## CePdGa₆ (P4/mmm)
r²SCAN results
spontaneous magnetization: 0.083 T
Fermi-level spin polarization: 4 %
observed: saturation moment per atom 0.1375 μB (layered tetragonal, single crystal, in a saturating field, 2 K, SQUID magnetization)

## Ca₂Pt₂Ga (C2/c)
r²SCAN+rVV10 results
volume per atom: 21 Å^3/atom

## AuCu4In (F-43m)
r²SCAN+SOC results
volume per atom: 14 Å^3/atom

## CaTiTeO6 (P-31c), holes
r²SCAN + SOC results
remark: The holes are so heavy that they may hop rather than move in bands, which the calculation assumes
Seebeck coefficient at 900 K and a carrier concentration of 1e+18 cm⁻³: 883 uV/K
Seebeck coefficient at 900 K and a carrier concentration of 1e+19 cm⁻³: 684 uV/K
Seebeck coefficient at 900 K and a carrier concentration of 1e+20 cm⁻³: 486 uV/K
Seebeck coefficient at 900 K and a carrier concentration of 1e+21 cm⁻³: 286 uV/K

## glassy Al₂₃.₄Ba₂₀.₈O₅₅.₈
r²SCAN+rVV10 results
remark: a learned potential made the glass
dens.: 4.35 g/cm^3

## GdZnAsO (P4/nmm), at a temperature of 600 K
r²SCAN results
50% quantile of the κL-weighted phonon frequency distribution for a 100 nm grain size: 74 1/cm
90% quantile of the κL-weighted phonon frequency distribution for a 100 nm grain size: 397 1/cm

## Y2Pt4GeSi3 (P-4m2)
r²SCAN results
real part of the relative permittivity at 633 nm: -2.1
ε2 at 633 nm: 13

## ordered Mg₀.₂₅Zn₀.₇₅Se (I4̄2m), Zn interstitial
r²SCAN with HSE06 band edges results
remark: further charges may be stable
(+/2+) double donor level above the valence band: 2.15 eV
(+/2+) double donor level below the conduction band: 0.53 eV
(0/+) donor level above the valence band: 2.25 eV
(0/+) donor level below the conduction band: 0.43 eV

## TiCoAl (P63/mmc)
SevenNet-l3i5 (machine-learned potential) results
polycrystalline shear modulus in the Voigt-Reuss-Hill approximation: 42.11 GPa
Young's modulus (Voigt–Reuss–Hill average): 116.7 GPa
elastic constant C11: 251.3 GPa
elastic constant C12: 170.2 GPa
elastic constant C13: 106.6 GPa
elastic constant C33: 262.9 GPa

## La₃RhO₆ (R3̄), p-type transport
r²SCAN + SOC results
remark: The undoped crystal's own electrons and holes change the coefficient by 10 μV/K or more up to 10¹⁸ per cm³ at 900 K, and the second set's often at heavier doping and lower temperature too. Those values hang on the gap, and on giving electrons and holes the same relaxation time. r2SCAN usually makes a gap too narrow. HSE06 gives these bands a gap of 3.23 eV; The holes are so heavy that they may hop rather than move in bands, which the calculation assumes
Seebeck coefficient at 900 K and a carrier concentration of 1e+18 cm⁻³: 748 uV/K
Seebeck coefficient at 900 K and a carrier concentration of 1e+19 cm⁻³: 626 uV/K
Seebeck coefficient at 900 K and a carrier concentration of 1e+20 cm⁻³: 428 uV/K
Seebeck coefficient at 900 K and a carrier concentration of 1e+21 cm⁻³: 231 uV/K

## La₁₂Ni₅Zn (Immm)
r²SCAN results
N_5d(EF) of La in states/(eV·La atom): 0.88
N_4f(EF) of La in states/(eV·La atom): 0.093
N_3d(EF) of Ni in states/(eV·Ni atom): 0.23
N_3d(EF) of Zn in states/(eV·Zn atom): 0.008

## Tl2SnTeS2 (Cmcm)
r²SCAN results
r2SCAN-calculated ε_inf: 8.61

## ordered Mg₀.₇₅Hg₀.₂₅O (P4/mmm)
GGA-PBEsol results
elastic constant C33: 170.9 GPa
elastic constant C44: 61.04 GPa
Poisson's ratio νH in the Hill approximation: 0.317
polycrystalline longitudinal elastic wave velocity vl: 5.908 km/s
transverse acoustic velocity vT in polycrystalline form: 3.055 km/s
elastic Debye temperature θD: 457.0 K

## SrRh4B4 (P42/n)
r²SCAN results
ρ × λ (worst axis): 38.3 ×10⁻¹⁶ Ω m²

## hexagonal La2O3 (P-3m1), F on O's site next to Si on La's site
r²SCAN results
(0/2+) transition level above the valence band: 3.86 eV

## HfCuSiAs (P4/nmm)
r²SCAN results
total DOS at the Fermi energy calculated with SOC: 0.15 per eV per atom